Q: What does DFT-LDA give for Sr4Te3 (R-3m) (-2.4% uniaxial strain along [1-100]) (remark: doubtful: this method may have relaxed the cell to another structure than the given one)?
A: The volume is 37.8 Å^3/atom.

Q: What does DFT (PBEsol) give for the scandium palladium boride ScPdB3 (P-6m2)?
A: The volume is 10.0 Å^3/atom.

Q: What does r2SCAN+rVV10 give for C8H15ClN2O (P-1)?
A: The volume is 8.6 Å^3/atom.

Q: What does DFT-LDA give for Pb3SnS2Se2 (Cmmm) (at 4 GPa)?
A: The volume is 24.2 Å^3/atom.

Task: estimate the DFT (PBEsol) result for alpha-PbO2 (Pbcn) (at 4 GPa).
Answer: volume 13.2 Å^3/atom
In experiments on PbO2 (Pbcn) at ambient pressure, the volume is 13.49 Å³/atom (diffraction).

Task: estimate the r2SCAN+rVV10 result for Cs3Pm2TbSe6 (C2/m).
Answer: volume 33.1 Å^3/atom

Task: estimate the DFT (PBEsol) result for InAsO3 (R3m).
Answer: volume 15.6 Å^3/atom

Q: What does r2SCAN meta-GGA give for Ru2Rh3Pt2 intermetallic (C2/m)?
A: The volume is 14.1 Å^3/atom.

Task: estimate the r2SCAN+rVV10 result for Bi3GdO4Br4 (P4mm).
Answer: volume 20.7 Å^3/atom

Task: estimate the PET-MAD-S 1.6 (machine-learned potential) result for β-Ga2O3 (C2/m) (-1.6% uniaxial strain along [100]).
Answer: volume 10.4 Å^3/atom
Experimentally, unstrained Ga2O3 (C2/m) has a volume of 10.44 Å³/atom (273 K, diffraction).

Task: estimate the HSE12s result for YGa (Cmcm).
Answer: volume 24.2 Å^3/atom
Experiment gives it a volume of 23.79 Å³/atom (diffraction).

Task: estimate the MACE-MPA-0+D3(BJ) (machine-learned potential) result for the titanium oxide TiO2 (P63/mmc).
Answer: volume 24.7 Å^3/atom
Experiment gives TiO2 (P42/mnm) a volume of 10.40 Å³/atom (diffraction).

Task: estimate the DFT (PBEsol) result for Nb4Ru (I4/m).
Answer: volume 16.6 Å^3/atom

Task: estimate the r2SCAN meta-GGA result for Y2ScFe9 intermetallic (R-3m).
Answer: volume 15.3 Å^3/atom

Task: estimate the DFT (PBEsol) result for CaAu5Zn intermetallic (I-4m2).
Answer: volume 18.4 Å^3/atom

Task: estimate the r2SCAN meta-GGA result for orthorhombic perovskite GaYO3.
Answer: volume 11.0 Å^3/atom